Calculated properties

Formula	Symmetry	System	Functional	Result	experimental value
K2CuGaP2	Pmmn	-	HSE	computed min. direct gap 0.79 eV	-
nickel selenate	Cmcm	-	r2SCAN+U	density ρ 4.77 g/cm³; energy above the convex hull of competing phases -94 meV per atom	density = 4.808 g/cm³ (NiSO4 type, 298 K, X-ray density, X-ray powder diffraction)
SrPb(CO3)2	R3m	-	r²SCAN	heat of formation -2.0 eV/atom	-
LiCoF4	P2_1/c	-	r2SCAN+rVV10	heat of formation -2.6 eV/atom	-
KAgO	P42/mmc	-	r²SCAN	V/N 20 Å^3/atom	KAgO (I-4m2): volume = 22.34 Å³/atom (diffraction)
Ba2Sr2Tl	I4/mmm	-	r²SCAN	net spin moment 0.0 μ_B/atom	-
K2HgO2	I4/mmm	-	G0W0 with spin-orbit coupling	computed electronic band gap 4.2 eV	-
Hf2TiC2N	P-3m1	-	r²SCAN	lowest Γ-point phonon frequency excluding acoustic modes (imaginary reported as negative) 101.9 cm-1	-
TlMgSiTe3	P-31m	-	r2SCAN+rVV10	density ρ 5.49 g/cm³; energy above the convex hull of competing phases 2 meV per atom; cohesive energy (E_coh) 3.25 eV/atom	-
Ag2BrCl	R-3m	-	derived from HSE06, and from the study of doping limits (r2SCAN+rVV10, against HSE06's band edges)	width of the Fermi-level window between the doping limits 1.07 eV	-
hcp zinc	-	uniaxial [11-20] strain of +3.6%, laterally clamped	MACE-MPA-0 (machine-learned potential)	elastic strain energy 6.692 meV per atom; σ (uniaxial, tension positive) 3.620 GPa	-
RbCrH4	C2/m	-	r2SCAN+rVV10	density ρ 2.62 g/cm³; cohesive energy (E_coh) 2.46 eV/atom	-
bcc rubidium	-	under an applied pressure of 1.5 GPa	GGA-PBEsol	electronic density of states near the Fermi level (within about 0.2 eV) 0.888 states/eV per atom; average v_F 6.599 10⁵ m/s; direction-averaged Drude plasma frequency 4.064 eV; direction-averaged ρλ 20.34 10⁻¹⁶ Ω m²	Rb (Im-3m) at ambient pressure: plasma energy = 3.65 eV (from optical plasma edge, core polarisation neglected)
Co2NiSi6	P-3m1	(10-10) surface, 13.0 Å film	DFT-LDA	surface formation energy 2.2 J/m^2	-
Ti2IrCo2Al	Amm2	-	PET-OMat-S (machine-learned potential)	heat of formation -0.5 eV/atom	-
Na6MgS4	P6_3mc	compare: mixture	RPBE against the same mixture	RPBE formation energy with respect to the mixture of competing phases 9 meV per atom	-